Simulation summary

Task: estimate the r2SCAN+rVV10 result for C16H20Co3N14O12 [P-1].
Answer: cell volume per atom 9.7 Å³/atom

Q: What does DFT (r2SCAN) give for AsCr2Na2Se6 [C2/m]?
A: The cell volume per atom is 22.8 Å³/atom.

Q: What does DFT (r2SCAN) give for BNiPt3 [C2/m]?
A: The cell volume per atom is 13.0 Å³/atom.

Task: estimate the r2SCAN+rVV10 result for Ba4Te3 [R-3m].
Answer: cell volume per atom 48.5 Å³/atom

Q: What does r2SCAN+rVV10 give for FeTi4 [I4/m]?
A: The cell volume per atom is 15.4 Å³/atom.

Task: estimate the r2SCAN+rVV10 result for SeTeW [C2/m].
Answer: cell volume per atom 23.9 Å³/atom

Q: What does PET-OMat-S (machine-learned potential) give for AlBP2 [Pmn2_1] (+1.5% strain applied along the [100] axis)?
A: The cell volume per atom is 16.1 Å³/atom.

Task: estimate the DFT (r2SCAN) result for AlGeN2Ti6 [Fm-3m].
Answer: cell volume per atom 13.9 Å³/atom

Q: What does DFT (PBEsol) give for La5Sb8Y3 [R-3m]?
A: The cell volume per atom is 31.7 Å³/atom.

Task: estimate the r2SCANh result for GaLaTe2 [P2_1/m].
Answer: cell volume per atom 29.9 Å³/atom

Q: What does DFT (r2SCAN) give for AuCl3CsK3 [Pm-3m] (+3% (111) biaxial strain)?
A: The cell volume per atom is 37.2 Å³/atom.

Task: estimate the EAM (force field) result for TaW5 [Cmmm] (-2.4% uniaxial strain along [001]).
Answer: cell volume per atom 16.0 Å³/atom

Q: What does DFT (r2SCAN) give for As3Be2Ge2P [C2]?
A: The cell volume per atom is 19.2 Å³/atom.

Task: estimate the HSE06+D3(BJ) result for C52H32N6 [P-1] (under an applied pressure of 1 GPa) (remark: doubtful: the cell isn't fully relaxed).
Answer: cell volume per atom 9.5 Å³/atom
Experimentally, C52H32N6 (P-1) at ambient pressure has a volume of 10.63 Å³/atom (295 K, diffraction).

Q: What does DFT (r2SCAN) give for Y11Mg9Pd4 [Cmmm]?
A: The cell volume per atom is 25.4 Å³/atom.

Task: estimate the DFT-LDA result for FeSi-type RuSi [P2_13] (-3% (111) biaxial strain).
Answer: cell volume per atom 12.2 Å³/atom